r2SCAN with HSE06 band edges gives Ni2Si on Si(111), with segregated Sb (remark: this method failed its lab check) an electron barrier of -0.04 eV and a hole barrier of 1.16 eV.
r²SCAN predicts that Ag₂Mg₁₅La₂ (space group R3̄m, #166) has a states at the Fermi level of 0.52 per eV per atom.
r²SCAN predicts that LaB₂O₄F (space group Pbca, #61) has an electrons per atom (filled shells, La 5d) of 1.0, a band centre from the valence band top (filled shells, La 5d) of -2.71 eV, an electrons per atom (filled shells, La 4f) of 0.2, a band centre from the valence band top (filled shells, La 4f) of -1.75 eV, an electrons per atom (filled shells, B 2p) of 1.1 and a band centre from the valence band top (filled shells, B 2p) of -4.63 eV.
r2SCAN with spin–orbit coupling gives electron transport in ScLaGeO₅ (space group C2/c, #15) a Seebeck coefficient at 300 K (doping 1e+18 per cm³) of -418 μV/K, a Seebeck coefficient at 300 K (doping 1e+19 per cm³) of -226 μV/K, a Seebeck coefficient at 300 K (doping 1e+20 per cm³) of -77 μV/K and a Seebeck coefficient at 300 K (doping 1e+21 per cm³) of -12 μV/K.
Experiment gives Co2N (Pnnm) a volume of 9.52 Å³/atom (diffraction). HSE06 gives Co₂N (space group Pnnm, #58) a volume of 8.7 Å³/atom.
r²SCAN predicts that KTl2PuF6 (space group C2/m) has a magnetisation of 0.28 T.
r2SCAN+rVV10 gives BiY₆P₄ (space group Cmcm, #63) a shear modulus of 47.8 GPa, a Young's modulus of 119 GPa, a Poisson ratio of 0.25, a density of 5.25 g/cm³, a hydrostatic bulk modulus of 78.7 GPa and a universal anisotropy index of 0.27.
r²SCAN gives Au₅K₇O₂ (space group Immm, #71) an energy above hull of 21 meV/atom, a cohesive energy of 2.74 eV/atom, a density of 5.56 g/cm³ and a formation energy with spin-orbit coupling of -0.657 eV/atom.
r²SCAN gives Al₁₄GaGe (space group Amm2, #38) an interband ε2 (0.5 eV) of 277, an interband ε2 (0.75 eV) of 162, an interband ε2 (1 eV) of 98, an interband ε2 (1.25 eV) of 71, an interband ε2 (1.5 eV) of 47 and an interband ε2 (2 eV) of 20.
r²SCAN gives Tl₃RbF₆ (space group P2₁/c, #14) a field gradient Vzz (Rb) of -5.63 ×10²¹ V/m², a field gradient's asymmetry (Rb) of 0.24, a quadrupole coupling size (Rb) of 18.2 MHz and a highest NQR line (Rb) of 9.18 MHz.
r2SCAN+rVV10 shifted to the HSE06 gap predicts that InSb₂Se₄Br (space group C2/m, #12) has a calculated onset above band gap of 0.11 eV, an onset of direct absorption at 10 per μm of 2.19 eV, a direct absorption at 589 nm of 7.6 per μm and an efficiency of an ideal solar cell 0.5 μm thick by direct absorption of 26.3 %.
r2SCAN with spin–orbit coupling predicts that holes in Ge2Sb2S5 (space group P-3m1) (remark: The undoped crystal's own electrons and holes change the coefficient by 10 μV/K or more up to 10²⁰ per cm³ at 300 K, up to 10²⁰ at 600 K and up to 10²¹ at 900 K, and the second set's often at heavier doping and lower temperature too. Those values, of which some even have their sign reversed, hang on the overlap, and on giving electrons and holes the same relaxation time. r2SCAN can close a real gap. HSE06 gives these bands a gap of 0.07 eV) has a Seebeck coefficient at 300 K (doping 1e+18 per cm³) of -18 μV/K, a Seebeck coefficient at 300 K (doping 1e+19 per cm³) of -15 μV/K, a Seebeck coefficient at 300 K (doping 1e+20 per cm³) of 12 μV/K and a Seebeck coefficient at 300 K (doping 1e+21 per cm³) of 24 μV/K.
r2SCAN+rVV10 gives La5GaBi2 (space group Pbam) a nearest neighbours (La–Ga) of 2.98 Å and a nearest neighbours (La–Bi) of 3.38 Å.
r2SCAN+rVV10 with HSE06 band edges predicts that Rh(111)/Ta₂O₅(111) (B-type pentoxide type) has an electron barrier of 1.36 eV.
r2SCAN+rVV10 gives Cu₅YS₄ (space group P1̄, #2) a density of 5.34 g/cm³, an energy above competing phases of 29 meV/atom and a cohesive energy of 4.49 eV/atom.
r²SCAN gives Ga₃RhSc₄ (space group Pmm2, #25) an interband ε2 (3 eV) of 12 and an interband ε2 (5 eV) of 9.0.
MACE-MPA-0 (machine-learned potential) gives the (112̄0) facet of Ni₂CoV₃Si₃ (space group P3m1, #156) (film 3.7 angstroms in thickness) a surface energy of 1.64 J/m2.
r2SCAN+rVV10 predicts that La2YScSe6 (space group P21/c) has a bulk modulus of 64 GPa.
r²SCAN predicts that Co₄Hf₃Ge₂Si₂ (space group Immm, #71) has a states at Fermi level with spin-orbit coupling of 0.41 per eV per atom.
PBEsol predicts that ilmenite SnCdO₃ (space group R3̄, #148) (+2.4% isotropic strain within the (101̄0) plane) has a volume of 13.3 Å³/atom.
r2SCAN+rVV10 predicts that RhSrSb (space group P2₁/c, #14) has an interband ε2 (3 eV) of 8.6 and an interband ε2 (5 eV) of 5.4.
r2SCAN+rVV10 gives Y₆Ge₂SbTe₃ (space group C2/m, #12) a unscreened plasma energy of free electrons of 2.98 eV, a least unscreened plasma energy over polarisations of 2.72 eV, a lowest plasmon of 0.81 eV, an interband onset of 0.92 eV, a width of clear window above plasmon of 0.12 eV and a sunlight absorbed by an opaque piece of 63 %.
r2SCAN+rVV10 predicts that La₈GeSb₅ (space group I4̄, #82) has a resistivity times mean free path along worst axis of 37.4 ×10⁻¹⁶ Ω m².
r²SCAN predicts that Mg₂AgK₃F₉ (space group C2/m, #12) has a volume of 13.8 Å³/atom.